* CaAg$_8$Mg$_{15}$Ga$_8$Te$_{32}$(101) [#82]: r²SCAN γ$_{surf}$ 0.39 J m⁻²
* Cu$_3$Au(111)/rhombohedral trifluoride-type AlF$_3$(10$\bar{1}$0): r2SCAN+rVV10 with HSE06 band edges electron barrier height 2.54 eV
* P-3m1 La2O3(0001) on F-43m AlAs(111)A: r2SCAN+rVV10 W$_{sep}$ 1.96 J m⁻², shortest interatomic distance across the interface 1.83 Å, dipole potential step across the interface -1.97 eV
* Li4BaCu3F12 [Im-3]: r²SCAN effective valence band density of states (300 K) 2e+21 cm⁻³, valence-band separation E$_{v1}$ − E$_{v2}$ within the VBM spin channel 0.00 eV, splitting between the highest spin-up and highest spin-down valence states 0.26 eV
* Eu3S4 [I-43d]: r2SCAN+rVV10 V/N 22.2 Å³/atom; vs measured: volume = 20.52 Å³/atom (diffraction)
* Ti$_6$MoRu [#139]: r²SCAN mean imaginary part of the interband dielectric function from 800 to 2500 nm 43
* AcBiSe [#139]: r2SCAN+rVV10 E$_{form}$ -1.70 eV per atom
* ZnTe (zinc telluride) [#186], O$_{\mathrm{Te}}$, Wyckoff position 2b at (1/3, 2/3, 0.84): r2SCAN+rVV10 with HSE06 band edges number of unpaired electrons in the 0 charge state 0.00, number of unpaired electrons in the -1 charge state 1, number of unpaired electrons in the -2 charge state 0.00
* MoO3-II [P21/m]: HSE06 optical absorption threshold at 10 per micron 4.329 eV, reflectance at 589 nm 17.35 %, index of refraction at 589 nm 2.428, imaginary refractive index (589 nm) 0.000, index of refraction at 193 nm 1.841, imaginary refractive index (193 nm) 1.786; vs measured: MoO3 (Pnma): refractive index = 2.3
* Y$_2$CSe [#166]: r²SCAN root-mean-square displacement of Y along one axis at 0 K 0.037 Å, root-mean-square displacement of C along one axis at 0 K 0.063 Å, root-mean-square displacement of Se along one axis at 0 K 0.039 Å
* Ir(111)/scheelite-type LiYF$_4$(112): r2SCAN+rVV10 (remark: this method failed a lab check: a work of adhesion's change between two substrates) W$_{sep}$ 0.55 J m⁻², work of adhesion (capped at twice the metal surface energy) 0.55 J m⁻², angle of contact 144 deg
* CaGe(PO$_4$)$_2$ [#12]: HSE06 calculated E$_g$^dir 6.36 eV, calculated fundamental gap including spin–orbit effects 6.27 eV